| Crystal | Symmetry | Functional | Result | experiment |
|---|---|---|---|---|
| GdFeO3 | Pnma | r²SCAN | modulus of elasticity in shear (isotropic) 85.1 GPa; Young's modulus (isotropic average) 222 GPa; C11 287 GPa; C13 143 GPa; C33 297 GPa; C44 90.5 GPa | - |
| half-Heusler BiPdLa | - | r²SCAN+D3 | modulus of elasticity in shear (isotropic) 36.6 GPa; Young's modulus (isotropic average) 95.2 GPa; ν (polycrystalline) 0.301; C11 142 GPa; C12 49.0 GPa; C13 49.0 GPa | Young's modulus = 83 GPa (half-Heusler, polycrystal, spark plasma sintered, PEM) |
| tetragonal In₅CoCe | #123 | BLYP | modulus of elasticity in shear (isotropic) 27.3 GPa; Young's modulus (isotropic average) 69.2 GPa; ν (polycrystalline) 0.266; C11 86.7 GPa; C12 28.6 GPa; C13 31.3 GPa | - |
| LiI | Fm-3m | r²SCAN | modulus of elasticity in shear (isotropic) 12.8 GPa; Young's modulus (isotropic average) 31.6 GPa; ν (polycrystalline) 0.238; C11 34.5 GPa; C12 12.9 GPa; C13 12.9 GPa | shear modulus = 10.89 GPa (NaCl structure, polycrystal, 298 K, Voigt-Reuss-Hill average of single-crystal constants, from single-crystal elastic constants), Young's modulus = 27.45 GPa (NaCl structure, polycrystal, 298 K, Voigt-Reuss-Hill average of single-crystal constants, from single-crystal elastic constants), Poisson's ratio = 0.261 (rock salt, single crystal, 295 K, Hill average of single-crystal constants, ultrasonic pulse), C11 = 28.5 GPa (300 K), C12 = 14.28 GPa (295 K, adiabatic constant) |
| geikielite (magnesium titanium trioxide) | #148 | SCAN | modulus of elasticity in shear (isotropic) 97.3 GPa; Young's modulus (isotropic average) 248 GPa; ν (polycrystalline) 0.274; C11 351 GPa; C12 148 GPa; C13 94.8 GPa | - |
| Ti4Ni2O | Fd-3m | GGA-PBE | modulus of elasticity in shear (isotropic) 73.0 GPa; Young's modulus (isotropic average) 192 GPa; ν (polycrystalline) 0.313; C11 271 GPa; C12 121 GPa; C13 121 GPa | Ti4Ni2O (phase not stated): Young's modulus = 261.9 GPa (reaction phase in brazed joint, nanoindentation) |
| β-brass (CuZn) | Pm-3m | GGA-PBE | modulus of elasticity in shear (isotropic) 32.8 GPa; Young's modulus (isotropic average) 90.0 GPa; ν (polycrystalline) 0.370; C11 122 GPa; C12 112 GPa; C13 112 GPa | shear modulus = 36.9 GPa (298 K, Hill average of single-crystal elastic constants, ultrasonic), Poisson's ratio = 0.356 (298 K, adiabatic, Hill average of single-crystal elastic constants, ultrasonic), C11 = 129.1 GPa (experiment), C12 = 109.1 GPa (beta-brass, single crystal, 298 K, ultrasonic pulsing); CuZn (bcc): Young's modulus = 98.067 GPa (polycrystal) |
| zircon-type holmium vanadate | - | PBE+U | modulus of elasticity in shear (isotropic) 51.0 GPa; Young's modulus (isotropic average) 136 GPa; ν (polycrystalline) 0.328; C11 234 GPa; C12 46.9 GPa; C13 84.3 GPa | C11 = 246.4 GPa |
| Mn3O4 | I41/amd | RPBE | modulus of elasticity in shear (isotropic) 40.6 GPa; Young's modulus (isotropic average) 107 GPa; ν (polycrystalline) 0.320; C11 226 GPa; C12 71.2 GPa; C13 69.3 GPa | - |